* β-Pd3Mg (space group Pm-3m): GGA-PBEsol lowest optical phonon at the zone centre (negative if imaginary) 140.7 cm⁻¹, mean linear thermal expansion coefficient at 300 K 11.89 10⁻⁶/K, mean Grüneisen parameter at 300 K 2.020, heat capacity at constant pressure at 300 K 98.60 J/(mol K), entropy at 298.15 K 136.80 J/(mol K)
* rhombohedral Bi (space group R-3m): GGA-PBEsol lowest optical phonon at the zone centre (negative if imaginary) 65.84 cm⁻¹, mean linear thermal expansion coefficient at 300 K 9.671 10⁻⁶/K, mean Grüneisen parameter at 300 K 0.902, heat capacity at constant pressure at 300 K 25.03 J/(mol K), entropy at 298.15 K 55.72 J/(mol K) [lab value: linear thermal expansion coefficient = 14 10⁻⁶/K (293 K), Grüneisen parameter = 1.12 (from cV/beta extrapolated to 0 K), heat capacity = 25.7 J/(mol K) (293 K), standard entropy = 56.7 J/(mol K) (298.15 K, evaluated compilation)]
* chalcopyrite silver gallium ditelluride (AgGaTe2): GGA-PBEsol lowest optical phonon at the zone centre (negative if imaginary) 31.57 cm⁻¹, mean linear thermal expansion coefficient at 300 K 6.536 10⁻⁶/K, mean Grüneisen parameter at 300 K 0.717, heat capacity at constant pressure at 300 K 96.96 J/(mol K), entropy at 298.15 K 177.36 J/(mol K) [lab value: linear thermal expansion coefficient = 9.12 10⁻⁶/K (chalcopyrite, 301 K, average over axes, X-ray powder diffraction), standard entropy = 186.8 J/(mol K) (298 K, EMF)]
* hcp Ru (space group P63/mmc): GGA-PBEsol lowest optical phonon at the zone centre (negative if imaginary) 201.5 cm⁻¹, mean linear thermal expansion coefficient at 300 K 5.835 10⁻⁶/K, thermal expansion coefficient across the c axis at 300 K 5.262 10⁻⁶/K, thermal expansion coefficient along the c axis at 300 K 6.981 10⁻⁶/K, mean Grüneisen parameter at 300 K 2.091, heat capacity at constant pressure at 300 K 23.78 J/(mol K) [lab value: linear thermal expansion coefficient = 6.4 10⁻⁶/K (hcp), linear thermal expansion coefficient = 6.7 10⁻⁶/K (hcp, in the basal plane, 300 K), linear thermal expansion coefficient = 8.6 10⁻⁶/K (along c, 293 K), heat capacity = 25.3 J/(mol K) (hcp, 298 K)]
* tetragonal YRu2Si2 (space group I4/mmm): PET-OMAD-S (machine-learned potential) lowest optical phonon at the zone centre (negative if imaginary) 134.4 cm⁻¹, mean linear thermal expansion coefficient at 300 K 7.772 10⁻⁶/K, mean Grüneisen parameter at 300 K 1.519, heat capacity at constant pressure at 300 K 111.30 J/(mol K), entropy at 298.15 K 133.70 J/(mol K)
* tetragonal YAgSb2 (space group P4/nmm): PET-OMAD-S (machine-learned potential) lowest optical phonon at the zone centre (negative if imaginary) 56.29 cm⁻¹, mean linear thermal expansion coefficient at 300 K 16.53 10⁻⁶/K, mean Grüneisen parameter at 300 K 1.988, heat capacity at constant pressure at 300 K 100.16 J/(mol K), entropy at 298.15 K 171.68 J/(mol K)
* fluorite-type lutetium dihydride (LuH2) (space group Fm-3m): GGA-PBEsol lowest optical phonon at the zone centre (negative if imaginary) 1001 cm⁻¹, mean linear thermal expansion coefficient at 300 K 5.856 10⁻⁶/K, mean Grüneisen parameter at 300 K 0.992, heat capacity at constant pressure at 300 K 32.28 J/(mol K), entropy at 298.15 K 44.28 J/(mol K)
* trigonal Pb3STe2 (space group P-3m1): PET-OMAD-S (machine-learned potential) lowest optical phonon at the zone centre (negative if imaginary) 41.41 cm⁻¹, mean linear thermal expansion coefficient at 300 K 26.47 10⁻⁶/K, thermal expansion coefficient across the c axis at 300 K -23.63 10⁻⁶/K, thermal expansion coefficient along the c axis at 300 K 126.7 10⁻⁶/K, mean Grüneisen parameter at 300 K 2.694, heat capacity at constant pressure at 300 K 156.96 J/(mol K)
* antifluorite disodium selenide (Na2Se) (space group Fm-3m): GGA-PBEsol lowest optical phonon at the zone centre (negative if imaginary) 158.5 cm⁻¹, mean linear thermal expansion coefficient at 300 K 26.85 10⁻⁶/K, mean Grüneisen parameter at 300 K 1.328, heat capacity at constant pressure at 300 K 74.19 J/(mol K), entropy at 298.15 K 111.51 J/(mol K)
* tetragonal palladium monoxide (PdO): GGA-PBEsol lowest optical phonon at the zone centre (negative if imaginary) 155.1 cm⁻¹, mean linear thermal expansion coefficient at 300 K 5.327 10⁻⁶/K, thermal expansion coefficient across the c axis at 300 K 4.927 10⁻⁶/K, thermal expansion coefficient along the c axis at 300 K 6.126 10⁻⁶/K, mean Grüneisen parameter at 300 K 1.067, heat capacity at constant pressure at 300 K 38.60 J/(mol K) [lab value: linear thermal expansion coefficient = 7.7 10⁻⁶/K (tetragonal, along c, 293 to 1023 K), heat capacity = 7.44 cal/(mol K) (291 K)]
* ThCr2Si2-type Co2ScSi2: GGA-PBEsol lowest optical phonon at the zone centre (negative if imaginary) 196.8 cm⁻¹, mean linear thermal expansion coefficient at 300 K 7.953 10⁻⁶/K, mean Grüneisen parameter at 300 K 1.517, heat capacity at constant pressure at 300 K 108.70 J/(mol K), entropy at 298.15 K 111.25 J/(mol K)
* orthorhombic iron diselenide (FeSe2): GGA-PBEsol lowest optical phonon at the zone centre (negative if imaginary) 149.5 cm⁻¹, mean linear thermal expansion coefficient at 300 K 8.496 10⁻⁶/K, mean Grüneisen parameter at 300 K 1.512, heat capacity at constant pressure at 300 K 68.25 J/(mol K), entropy at 298.15 K 76.53 J/(mol K) [lab value: heat capacity = 72.9 J/(mol K) (298 K), standard entropy = 20.76 cal/(mol K) (ferroselite, 298 K)]
* hcp rhenium (Re) (space group P63/mmc): GGA-PBEsol lowest optical phonon at the zone centre (negative if imaginary) 81.75 cm⁻¹, mean linear thermal expansion coefficient at 300 K 5.525 10⁻⁶/K, thermal expansion coefficient across the c axis at 300 K 5.973 10⁻⁶/K, thermal expansion coefficient along the c axis at 300 K 4.630 10⁻⁶/K, mean Grüneisen parameter at 300 K 2.376, heat capacity at constant pressure at 300 K 24.83 J/(mol K) [lab value: linear thermal expansion coefficient = 6.6 10⁻⁶/K (hexagonal), linear thermal expansion coefficient = 6.7 10⁻⁶/K (hcp (A3), in the basal plane, 293 to 773 K), linear thermal expansion coefficient = 6.25 10⁻⁶/K (along c, 293 to 1200 K), Grüneisen parameter = 2.44, heat capacity = 25.5 J/(mol K) (293 to 373 K)]
* tetragonal CdZnS2 (space group P-4m2): GGA-PBEsol lowest optical phonon at the zone centre (negative if imaginary) 61.85 cm⁻¹, mean electronic relative permittivity 6.276, mean linear thermal expansion coefficient at 300 K 5.365 10⁻⁶/K, mean Grüneisen parameter at 300 K 0.646, heat capacity at constant pressure at 300 K 91.68 J/(mol K), entropy at 298.15 K 131.84 J/(mol K)
* hcp magnesium metal (Mg), at p = 0.5 GPa: GGA-PBEsol lowest optical phonon at the zone centre (negative if imaginary) 128.5 cm⁻¹, mean linear thermal expansion coefficient at 300 K 21.63 10⁻⁶/K, thermal expansion coefficient across the c axis at 300 K 19.50 10⁻⁶/K, mean Grüneisen parameter at 300 K 1.465, heat capacity at constant pressure at 300 K 24.37 J/(mol K), entropy at 298.15 K 31.07 J/(mol K) [lab value: Mg (P63/mmc) at ambient pressure: linear thermal expansion coefficient = 26 10⁻⁶/K (293 to 373 K), linear thermal expansion coefficient = 25 10⁻⁶/K (single crystal, in the basal plane), Grüneisen parameter = 1.51 (expansion), standard entropy = 7.77 cal/(mol K) (298 K, heat capacity integration); Mg (hcp, P63/mmc) at ambient pressure: heat capacity = 24.9 J/(mol K) (293 K)]
* fluorite-type copper dialuminide (CuAl2): PET-OMAD-S (machine-learned potential) lowest optical phonon at the zone centre (negative if imaginary) 260.1 cm⁻¹, mean linear thermal expansion coefficient at 300 K 12.38 10⁻⁶/K, mean Grüneisen parameter at 300 K 1.543, heat capacity at constant pressure at 300 K 68.58 J/(mol K), entropy at 298.15 K 76.80 J/(mol K) [lab value: CuAl2 (I4/mcm): linear thermal expansion coefficient = 16.1 10⁻⁶/K, heat capacity = 73.56 J/(mol K) (290 to 373 K, mean over 17-100 C)]
* fergusonite lanthanum orthoniobate (LaNbO4), at p = 4 GPa: PET-OMAD-S (machine-learned potential) lowest optical phonon at the zone centre (negative if imaginary) 72.52 cm⁻¹, mean linear thermal expansion coefficient at 300 K 5.474 10⁻⁶/K, mean Grüneisen parameter at 300 K 0.760, heat capacity at constant pressure at 300 K 119.46 J/(mol K), entropy at 298.15 K 133.62 J/(mol K) [lab value: LaNbO4 (fergusonite, C2/c): linear thermal expansion coefficient = 14 10⁻⁶/K (298 to 773 K, undoped, on cooling, dilatometry)]
* 2H-zinc(II) sulfide (ZnS), at p = 2.5 GPa: PET-OMAD-S (machine-learned potential) lowest optical phonon at the zone centre (negative if imaginary) 67.88 cm⁻¹, mean linear thermal expansion coefficient at 300 K 5.197 10⁻⁶/K, thermal expansion coefficient across the c axis at 300 K 2.422 10⁻⁶/K, thermal expansion coefficient along the c axis at 300 K 10.75 10⁻⁶/K, mean Grüneisen parameter at 300 K 0.686, heat capacity at constant pressure at 300 K 44.72 J/(mol K) [lab value: ZnS (F-43m) at ambient pressure: heat capacity = 46 J/(mol K) (298.15 K, evaluated table of thermochemical data); ZnS (phase not stated) at ambient pressure: Grüneisen parameter = 0.63 (298 K); ZnS (wurtzite 2H, P63mc) at ambient pressure: linear thermal expansion coefficient = 6.2 10⁻⁶/K (298 K, average coefficient)]
* orthorhombic VAlB (space group Cmcm): GGA-PBEsol lowest optical phonon at the zone centre (negative if imaginary) 227.4 cm⁻¹, mean linear thermal expansion coefficient at 300 K 7.593 10⁻⁶/K, mean Grüneisen parameter at 300 K 1.430, heat capacity at constant pressure at 300 K 56.61 J/(mol K), entropy at 298.15 K 46.65 J/(mol K)
* cubic LiPd2Sn (space group Fm-3m): DFT-LDA lowest optical phonon at the zone centre (negative if imaginary) 122.9 cm⁻¹, mean linear thermal expansion coefficient at 300 K 12.92 10⁻⁶/K, mean Grüneisen parameter at 300 K 2.070, heat capacity at constant pressure at 300 K 95.28 J/(mol K), entropy at 298.15 K 138.68 J/(mol K)
* BeCdSeTe (space group Pmm2): PET-OMAD-S (machine-learned potential) lowest optical phonon at the zone centre (negative if imaginary) 64.31 cm⁻¹, mean linear thermal expansion coefficient at 300 K 7.946 10⁻⁶/K, mean Grüneisen parameter at 300 K 0.864, heat capacity at constant pressure at 300 K 91.08 J/(mol K), entropy at 298.15 K 139.64 J/(mol K)
* hexagonal lanthanum(III) oxide (La2O3), at p = 6 GPa: GGA-PBEsol lowest optical phonon at the zone centre (negative if imaginary) 112.1 cm⁻¹, mean linear thermal expansion coefficient at 300 K 8.748 10⁻⁶/K, mean Grüneisen parameter at 300 K 1.569, heat capacity at constant pressure at 300 K 107.10 J/(mol K), entropy at 298.15 K 121.30 J/(mol K) [lab value: La2O3 (P-3m1) at ambient pressure: linear thermal expansion coefficient = 12.01 10⁻⁶/K (300 to 1273 K), heat capacity = 108.8 J/(mol K) (298.15 K, evaluated compilation), standard entropy = 128.03 J/(mol K) (298 K)]
* rhombohedral aluminum trichloride (AlCl3) (space group R-3c): PET-OMAD-S (machine-learned potential) lowest optical phonon at the zone centre (negative if imaginary) 116.8 cm⁻¹, mean linear thermal expansion coefficient at 300 K 18.50 10⁻⁶/K, thermal expansion coefficient across the c axis at 300 K 21.25 10⁻⁶/K, thermal expansion coefficient along the c axis at 300 K 13.01 10⁻⁶/K, mean Grüneisen parameter at 300 K 1.163, heat capacity at constant pressure at 300 K 92.20 J/(mol K) [lab value: AlCl3 (monoclinic, D0_15 type, C2/m): heat capacity = 89.1 J/(mol K) (298 K)]
* chalcopyrite copper aluminum telluride (CuAlTe2): GGA-PBEsol lowest optical phonon at the zone centre (negative if imaginary) 55.87 cm⁻¹, mean linear thermal expansion coefficient at 300 K 6.704 10⁻⁶/K, mean Grüneisen parameter at 300 K 0.810, heat capacity at constant pressure at 300 K 94.20 J/(mol K), entropy at 298.15 K 150.48 J/(mol K) [lab value: linear thermal expansion coefficient = 9.13 10⁻⁶/K (chalcopyrite, powder, 298 K, average over directions, (2a+c)/3, X-ray diffraction)]
* SrHgO2 (space group R-3m): GGA-PBEsol lowest optical phonon at the zone centre (negative if imaginary) 91.72 cm⁻¹, mean linear thermal expansion coefficient at 300 K 7.966 10⁻⁶/K, thermal expansion coefficient across the c axis at 300 K 10.46 10⁻⁶/K, thermal expansion coefficient along the c axis at 300 K 2.972 10⁻⁶/K, mean Grüneisen parameter at 300 K 0.750, heat capacity at constant pressure at 300 K 86.12 J/(mol K)
* A15 Nb3Ir: PET-OMAD-S (machine-learned potential) lowest optical phonon at the zone centre (negative if imaginary) 107.9 cm⁻¹, mean linear thermal expansion coefficient at 300 K 6.408 10⁻⁶/K, mean Grüneisen parameter at 300 K 1.666, heat capacity at constant pressure at 300 K 96.56 J/(mol K), entropy at 298.15 K 143.04 J/(mol K)
* rhombohedral MgB2SnO6 (space group R-3): GGA-PBEsol lowest optical phonon at the zone centre (negative if imaginary) 206.8 cm⁻¹, mean linear thermal expansion coefficient at 300 K 6.756 10⁻⁶/K, mean Grüneisen parameter at 300 K 1.063, heat capacity at constant pressure at 300 K 156.6 J/(mol K), entropy at 298.15 K 131.8 J/(mol K) [lab value: linear thermal expansion coefficient = 4.6 10⁻⁶/K (along a)]
* A15 Ta3Sb: PET-OMAD-S (machine-learned potential) lowest optical phonon at the zone centre (negative if imaginary) 90.32 cm⁻¹, mean linear thermal expansion coefficient at 300 K 7.798 10⁻⁶/K, mean Grüneisen parameter at 300 K 1.983, heat capacity at constant pressure at 300 K 97.28 J/(mol K), entropy at 298.15 K 148.60 J/(mol K)
* D022 titanium trialuminide (TiAl3): PET-OMAD-S (machine-learned potential) lowest optical phonon at the zone centre (negative if imaginary) 200.5 cm⁻¹, mean linear thermal expansion coefficient at 300 K 13.33 10⁻⁶/K, thermal expansion coefficient across the c axis at 300 K 11.47 10⁻⁶/K, thermal expansion coefficient along the c axis at 300 K 17.04 10⁻⁶/K, mean Grüneisen parameter at 300 K 1.708, heat capacity at constant pressure at 300 K 89.96 J/(mol K) [lab value: linear thermal expansion coefficient = 10.65 10⁻⁶/K (293 to 1143 K), linear thermal expansion coefficient = 14 10⁻⁶/K, heat capacity = 98.38 J/(mol K) (298 K)]
* NbP (space group I41md): PET-OMAD-S (machine-learned potential) lowest optical phonon at the zone centre (negative if imaginary) 169.6 cm⁻¹, mean linear thermal expansion coefficient at 300 K 6.802 10⁻⁶/K, mean Grüneisen parameter at 300 K 1.545, heat capacity at constant pressure at 300 K 43.72 J/(mol K), entropy at 298.15 K 45.40 J/(mol K)
* hexagonal BaAuSb (space group P63/mmc): GGA-PBEsol lowest optical phonon at the zone centre (negative if imaginary) 46.36 cm⁻¹, mean linear thermal expansion coefficient at 300 K 14.49 10⁻⁶/K, thermal expansion coefficient across the c axis at 300 K 11.87 10⁻⁶/K, thermal expansion coefficient along the c axis at 300 K 19.74 10⁻⁶/K, mean Grüneisen parameter at 300 K 1.526, heat capacity at constant pressure at 300 K 75.03 J/(mol K)
* tetragonal In4P3Bi (space group I-42m): GGA-PBEsol lowest optical phonon at the zone centre (negative if imaginary) 43.40 cm⁻¹, heat capacity at constant pressure at 300 K 186.00 J/(mol K), entropy at 298.15 K 298.08 J/(mol K)